Simulation summary

Compound  Space group  Case  Functional  Remark  Result  observed
beta-SnSe  -  -  r²SCAN  -  electronic permittivity 21.98  SnSe (Pnma): electronic permittivity 18 (single crystal, along b, 295 K, far-infrared reflectance)
Mn6Ni5K6O23  No. 1  -  r2SCAN+U  -  calculated least direct gap 0.24 eV  -
AlYN2  No. 156  -  PET-OMat-S (machine-learned potential)  -  lowest optical phonon at the zone centre (negative if imaginary) 170.8 cm⁻¹  -
HgPbO2  No. 15  spin-paired calculation  r²SCAN  -  volume 18.8 Å³/atom  -
RbNi4O8  P21/m  -  r2SCAN+rVV10  -  density 5.02 g/cm³; cohesive energy 4.44 eV/atom  -
Mo2YSi2C  No. 123  -  r²SCAN  -  volume 15.6 Å³/atom  -
GdCuAs2  I4/mmm  -  r²SCAN  -  energy of formation -0.91 eV/atom  -
CdY2S4 thiospinel  -  +1% biaxial strain in (001), no Poisson relaxation  GGA-PBEsol  doubtful  static permittivity 14.7  -
SnGeSi4  No. 2  -  PET-OMat-S (machine-learned potential)  -  volume 23.1 Å³/atom  -
RhOs2Pa3P3  No. 156  -  r²SCAN  -  density 12.86 g/cm³; cohesive energy 6.74 eV/atom; states at Fermi level 0.39 per eV per atom  -
K2CsBN2  No. 139  -  r2SCAN+rVV10  -  density 3.35 g/cm³; energy above competing phases -19 meV/atom; cohesive energy 3.70 eV/atom  -
YbPdGa2  Cmcm  -  r²SCAN  -  density 9.49 g/cm³; energy above competing phases -8 meV/atom; cohesive energy 3.72 eV/atom; states at Fermi level 0.91 per eV per atom  -
PbLu3C  No. 221  -  GGA-PBEsol  -  Poisson's ratio (Hill average) 0.195; longitudinal speed of sound in a polycrystal 3.964 km/s; transverse speed of sound in a polycrystal 2.440 km/s; elastic Debye temperature 290.5 K  -
Pb12S10TeSe  No. 12  -  GGA-PBE  -  calculated band gap 0.41 eV  -
Au2Zr  No. 139  -  r²SCAN  -  energy of formation -0.64 eV/atom  -
ZrSnS2Se2  P2/m  sheet, 1 layer  PBE+rVV10L  doubtful: it includes the strain energy of another functional's geometry  energy of formation -0.83 eV/atom  -
PtTiSc  No. 62  -  r²SCAN  -  density 8.58 g/cm³; energy above competing phases -25 meV/atom; cohesive energy 5.77 eV/atom; states at Fermi level 0.62 per eV per atom  -
SrAl2Ga2  P-3m1  -  PET-MAD-S 1.6 (machine-learned potential)  -  bulk modulus 45 GPa  -
K4CuO2Br2  Ibam  -  r2SCAN+rVV10  -  largest atomic moment 0.59 μB; magnetisation 0.00 T; lead of parallel spins over the best other order -8 meV per magnetic atom  -
Y2B  No. 166  -  r²SCAN  -  density of states within about 0.2 eV of the Fermi level 1.497 states/eV per atom; mean Fermi velocity 1.800 10⁵ m/s; Drude plasma energy (mean over directions) 2.754 eV; Drude plasma energy (in the basal plane) 2.911 eV; Drude plasma energy (along c) 2.410 eV; resistivity times mean free path, ρλ (in the basal plane) 15.60 10⁻¹⁶ Ω m²  -
WVCrO6  No. 102  -  r2SCAN+rVV10  -  density 6.82 g/cm³; energy above competing phases -2 meV/atom; cohesive energy 6.31 eV/atom  -
InCuAg2  No. 187  -  GGA-PBEsol  -  elastic Debye temperature 220.5 K  -
ZnRa2As2  No. 72  -  r2SCAN+rVV10  -  volume 32.4 Å³/atom  -
kyawthuite (BiSbO4)  No. 15  -  HSE  -  calculated least direct gap 4.39 eV; density 8.25 g/cm³; energy above competing phases -68 meV/atom  -